First-principles data

V4CN (C2/m, #12) by r2SCAN meta-GGA (remark: metallic, and in good metals electrons carry most of the heat) -> electronic thermal conductivity by Wiedemann Franz at 300 K 37 W/(m K), bulk over shear modulus 1.84, longitudinal sound speed 8.40 km/s, transverse sound speed 4.72 km/s, mean sound speed 5.25 km/s, Debye temperature 712 K, minimum lattice thermal conductivity 2.1 W/(m K)
Hf4Al2CN (P-3m1, #164) by r2SCAN meta-GGA (remark: metallic, and in good metals electrons carry most of the heat) -> electronic thermal conductivity by Wiedemann Franz at 300 K 30 W/(m K), bulk over shear modulus 1.36, longitudinal sound speed 5.46 km/s, transverse sound speed 3.32 km/s, mean sound speed 3.67 km/s, Debye temperature 433 K, minimum lattice thermal conductivity 1.1 W/(m K)
Ca3Al2Ge2 (Immm, #71) by r2SCAN meta-GGA (remark: metallic, and in good metals electrons carry most of the heat) -> electronic thermal conductivity by Wiedemann Franz at 300 K 15 W/(m K), bulk over shear modulus 1.35, longitudinal sound speed 5.75 km/s, transverse sound speed 3.51 km/s, mean sound speed 3.87 km/s, Debye temperature 396 K, minimum lattice thermal conductivity 0.84 W/(m K)
CaPd2As2 (I4/mmm) by r2SCAN meta-GGA (remark: metallic, and in good metals electrons carry most of the heat) -> electronic thermal conductivity by Wiedemann Franz at 300 K 27 W/(m K), bulk over shear modulus 3.22, longitudinal sound speed 4.42 km/s, transverse sound speed 2.07 km/s, mean sound speed 2.33 km/s, Debye temperature 261 K, minimum lattice thermal conductivity 0.67 W/(m K) [measured: Debye temperature 276 K (ThCr2Si2-type, collapsed tetragonal, single crystal, calorimetric, low-temperature heat capacity)]
Sr2Pd2Al (Fdd2) by r2SCAN meta-GGA (remark: metallic, and in good metals electrons carry most of the heat) -> electronic thermal conductivity by Wiedemann Franz at 300 K 9.6 W/(m K), bulk over shear modulus 2.23, longitudinal sound speed 3.93 km/s, transverse sound speed 2.08 km/s, mean sound speed 2.33 km/s, Debye temperature 238 K, minimum lattice thermal conductivity 0.53 W/(m K)
Sr2AgAl3 (Cm, #8) by r2SCAN meta-GGA (remark: metallic, and in good metals electrons carry most of the heat) -> electronic thermal conductivity by Wiedemann Franz at 300 K 15 W/(m K), bulk over shear modulus 1.72, longitudinal sound speed 4.52 km/s, transverse sound speed 2.59 km/s, mean sound speed 2.87 km/s, Debye temperature 291 K, minimum lattice thermal conductivity 0.63 W/(m K)
Y4Ga6Al7 (Im-3m, #229) by r2SCAN meta-GGA (remark: metallic, and in good metals electrons carry most of the heat) -> electronic thermal conductivity by Wiedemann Franz at 300 K 28 W/(m K), bulk over shear modulus 2.23, longitudinal sound speed 5.06 km/s, transverse sound speed 2.68 km/s, mean sound speed 2.99 km/s, Debye temperature 334 K, minimum lattice thermal conductivity 0.81 W/(m K)
HfAl2Ge (I4/mmm, #139) by r2SCAN meta-GGA (remark: metallic, and in good metals electrons carry most of the heat) -> electronic thermal conductivity by Wiedemann Franz at 300 K 36 W/(m K), bulk over shear modulus 1.61, longitudinal sound speed 5.36 km/s, transverse sound speed 3.12 km/s, mean sound speed 3.46 km/s, Debye temperature 402 K, minimum lattice thermal conductivity 0.98 W/(m K)
TiNbAlC (P-3m1, #164) by r2SCAN meta-GGA (remark: metallic, and in good metals electrons carry most of the heat) -> electronic thermal conductivity by Wiedemann Franz at 300 K 36 W/(m K), bulk over shear modulus 1.34, longitudinal sound speed 7.93 km/s, transverse sound speed 4.85 km/s, mean sound speed 5.36 km/s, Debye temperature 658 K, minimum lattice thermal conductivity 1.7 W/(m K)
MoNiP (P-62m) by r2SCAN meta-GGA (remark: metallic, and in good metals electrons carry most of the heat) -> electronic thermal conductivity by Wiedemann Franz at 300 K 7.7 W/(m K), bulk over shear modulus 2.55, longitudinal sound speed 6.79 km/s, transverse sound speed 3.45 km/s, mean sound speed 3.87 km/s, Debye temperature 501 K, minimum lattice thermal conductivity 1.4 W/(m K)
Sc6SiS5 (C2/m, #12) by r2SCAN meta-GGA (remark: metallic, and in good metals electrons carry most of the heat) -> electronic thermal conductivity by Wiedemann Franz at 300 K 31 W/(m K), bulk over shear modulus 1.58, longitudinal sound speed 7.20 km/s, transverse sound speed 4.22 km/s, mean sound speed 4.68 km/s, Debye temperature 529 K, minimum lattice thermal conductivity 1.3 W/(m K)
L10 VPt, at 300 K by r2SCAN meta-GGA (remark: metallic, and in good metals electrons carry most of the heat; the lattice part leaves out scattering by electrons, so may be too high) -> electronic thermal conductivity by Wiedemann Franz at 300 K 56 W/(m K), lattice thermal conductivity within one 100 nm grain (a) 18 W/(m K), lattice thermal conductivity within one 100 nm grain (b) 18 W/(m K), lattice thermal conductivity within one 100 nm grain (c) 4.5 W/(m K)
ordered Hf0.5Ti0.5Ir (P4/mmm, #123) by r2SCAN meta-GGA (remark: metallic, and in good metals electrons carry most of the heat) -> electronic thermal conductivity by Wiedemann Franz at 300 K 31 W/(m K), bulk over shear modulus 2.83, longitudinal sound speed 4.65 km/s, transverse sound speed 2.28 km/s, mean sound speed 2.56 km/s, Debye temperature 302 K, minimum lattice thermal conductivity 0.80 W/(m K)
ordered MgZr0.5Ti0.5 (P4mm, #99) by r2SCAN meta-GGA (remark: metallic, and in good metals electrons carry most of the heat) -> electronic thermal conductivity by Wiedemann Franz at 300 K 29 W/(m K), bulk over shear modulus 2.21, longitudinal sound speed 5.22 km/s, transverse sound speed 2.77 km/s, mean sound speed 3.10 km/s, Debye temperature 333 K, minimum lattice thermal conductivity 0.78 W/(m K)
TbPtSn (Pnma, #62) by r2SCAN meta-GGA (remark: metallic, and in good metals electrons carry most of the heat) -> electronic thermal conductivity by Wiedemann Franz at 300 K 19 W/(m K), bulk over shear modulus 2.58, longitudinal sound speed 3.89 km/s, transverse sound speed 1.97 km/s, mean sound speed 2.21 km/s, Debye temperature 235 K, minimum lattice thermal conductivity 0.56 W/(m K)
titanium aluminum carbide 312 (P6_3/mmc, #194) by r2SCAN meta-GGA (remark: metallic, and in good metals electrons carry most of the heat) -> electronic thermal conductivity by Wiedemann Franz at 300 K 43 W/(m K), bulk over shear modulus 1.22, longitudinal sound speed 9.09 km/s, transverse sound speed 5.69 km/s, mean sound speed 6.27 km/s, Debye temperature 801 K, minimum lattice thermal conductivity 2.1 W/(m K) [measured: longitudinal speed of sound 8.88 km/s (polycrystal, ultrasonic pulse-echo), transverse speed of sound 5440 m/s (312 MAX phase), Debye temperature 758 K (312 MAX phase, from elastic constants)]
nickel digermanide (Cmce, #64), at 300 K by r2SCAN meta-GGA (remark: metallic, and in good metals electrons carry most of the heat; the lattice part leaves out scattering by electrons, so may be too high) -> electronic thermal conductivity by Wiedemann Franz at 300 K 43 W/(m K), lattice thermal conductivity (a) 3.1 W/(m K), lattice thermal conductivity (b) 3.4 W/(m K), lattice thermal conductivity (c) 3.9 W/(m K)
La6Mg23P (Fm-3m, #225) by r2SCAN meta-GGA (remark: metallic, and in good metals electrons carry most of the heat) -> electronic thermal conductivity by Wiedemann Franz at 300 K 6.5 W/(m K), bulk over shear modulus 1.84, longitudinal sound speed 4.82 km/s, transverse sound speed 2.71 km/s, mean sound speed 3.01 km/s, Debye temperature 302 K, minimum lattice thermal conductivity 0.65 W/(m K)
PdBe5 (F-43m, #216) by r2SCAN meta-GGA (remark: metallic, and in good metals electrons carry most of the heat) -> electronic thermal conductivity by Wiedemann Franz at 300 K 31 W/(m K), bulk over shear modulus 1.07, longitudinal sound speed 8.51 km/s, transverse sound speed 5.49 km/s, mean sound speed 6.03 km/s, Debye temperature 866 K, minimum lattice thermal conductivity 2.5 W/(m K)
Sc4ZrN4 (I4/m, #87) by r2SCAN meta-GGA (remark: metallic, and in good metals electrons carry most of the heat) -> electronic thermal conductivity by Wiedemann Franz at 300 K 27 W/(m K), bulk over shear modulus 1.41, longitudinal sound speed 8.58 km/s, transverse sound speed 5.17 km/s, mean sound speed 5.72 km/s, Debye temperature 726 K, minimum lattice thermal conductivity 1.9 W/(m K)
Fe5Co3 (P4/mmm, #123) by r2SCAN meta-GGA (remark: metallic, and in good metals electrons carry most of the heat) -> electronic thermal conductivity by Wiedemann Franz at 300 K (PBEsol) 290 W/(m K), bulk over shear modulus 1.78, longitudinal sound speed 6.52 km/s, transverse sound speed 3.70 km/s, mean sound speed 4.11 km/s, Debye temperature 543 K, minimum lattice thermal conductivity 1.5 W/(m K)
CaPd2SiP (I4mm, #107) by r2SCAN meta-GGA (remark: metallic, and in good metals electrons carry most of the heat) -> electronic thermal conductivity by Wiedemann Franz at 300 K 29 W/(m K), bulk over shear modulus 2.58, longitudinal sound speed 5.46 km/s, transverse sound speed 2.76 km/s, mean sound speed 3.10 km/s, Debye temperature 359 K, minimum lattice thermal conductivity 0.93 W/(m K)
Rh4CuAl5 (P4/mmm, #123) by r2SCAN meta-GGA (remark: metallic, and in good metals electrons carry most of the heat) -> electronic thermal conductivity by Wiedemann Franz at 300 K 130 W/(m K), bulk over shear modulus 1.82, longitudinal sound speed 6.65 km/s, transverse sound speed 3.74 km/s, mean sound speed 4.17 km/s, Debye temperature 525 K, minimum lattice thermal conductivity 1.4 W/(m K)
TiNbMo6 (P4/mmm, #123) by r2SCAN meta-GGA (remark: metallic, and in good metals electrons carry most of the heat) -> electronic thermal conductivity by Wiedemann Franz at 300 K 120 W/(m K), bulk over shear modulus 2.59, longitudinal sound speed 6.22 km/s, transverse sound speed 3.14 km/s, mean sound speed 3.52 km/s, Debye temperature 417 K, minimum lattice thermal conductivity 1.1 W/(m K)